Mn(SCN)2 (space group C2/m, no. 12); r2SCAN+rVV10; density 2.33 g/cm³; energy above competing phases 268 meV/atom; cohesive energy 5.03 eV/atom
VP4 (space group C2/c, no. 15); DFT-r2SCAN; volume 16.3 Å³/atom
Ti4CoBi2 (space group I4/mcm, no. 140); r2SCAN+DMFT at 600 K with a fixed double counting; magnetic ions' share of the states at the poorer edge of the gap by DMFT, taken as 0 if there is no gap or a wide band sets it 0.00 %
Sc3AlO6 (space group R-3, no. 148), element: O, site: O2; the Bethe-Salpeter equation for an X-ray absorption spectrum (on r2SCAN's bands); cross-section at the first peak of the O K edge by the Bethe-Salpeter equation 1.61 Mb
LiO (space group C2/m, no. 12), under 1.5 GPa; DFT-PBEsol (remark: without LO-TO splitting); highest zone-center phonon frequency 888 cm-1; vs experiment: LiO (P63/mmc) at ambient pressure: highest zone-centre phonon 790 cm⁻¹ (powder, Raman)
amorphous silicon titanium oxide (Ti/(Si+Ti) = 0.05); DFT-r2SCAN (remark: a learned potential made the glass); static dielectric constant 3.983
KLuFeS3 (space group Cm, no. 8); DFT-r2SCAN; hole mass (at 22° from the normal to the ab plane) 6.9 m_e; hole mass (along b) 14 m_e; hole mass (along [10−1]) 42 m_e
YIrGa (space group Pnma, no. 62); DFT-r2SCAN; mean Bader basin volume (Y) 14.6 Å³; mean Bader basin volume (Ir) 26.7 Å³; mean Bader basin volume (Ga) 15.5 Å³
Zn2MoO5 (space group C2, no. 5); DFT-HSE06; theoretical band gap 3.09 eV
Ti2CoRh2CuAl2 (space group P-4m2, no. 115); DFT-r2SCAN; shear modulus 82.2 GPa; Young's modulus 215 GPa; Poisson ratio 0.31; density 7.30 g/cm³; hydrostatic bulk modulus 184 GPa; universal anisotropy index 0.66
LuScCS (space group R3m, no. 160); r2SCAN+SOC; density of states within about 0.2 eV of the Fermi level 0.032 states/eV per atom
Ag2PdF3Br (space group Amm2, no. 38); DFT-PBEsol (remark: without LO-TO splitting); highest zone-center phonon frequency 505 cm-1
BaSn3Te4 (space group Cmmm, no. 65); r2SCAN+rVV10; field gradient Vzz (Ba) -1.44 ×10²¹ V/m²; field gradient's asymmetry (Ba) 0.53; quadrupole coupling size (Ba) 8.21 MHz; highest NQR line (Ba) 4.29 MHz
NaCl-type YbSe; DFT-PBE; volume 25.1 Å³/atom; vs experiment: volume 26.09 Å³/atom (diffraction)
Li2TlMnBr6 (space group P-1), (100) surface, 5.2 Å film; DFT (LDA); largest spin moment on one atom 3.693 μB
ScZr3Ir2 (space group Pmc21); DFT-r2SCAN; interband ε2 (0.5 eV) 51; interband ε2 (0.75 eV) 30; interband ε2 (1 eV) 26; interband ε2 (1.25 eV) 23; interband ε2 (1.5 eV) 22; interband ε2 (2 eV) 18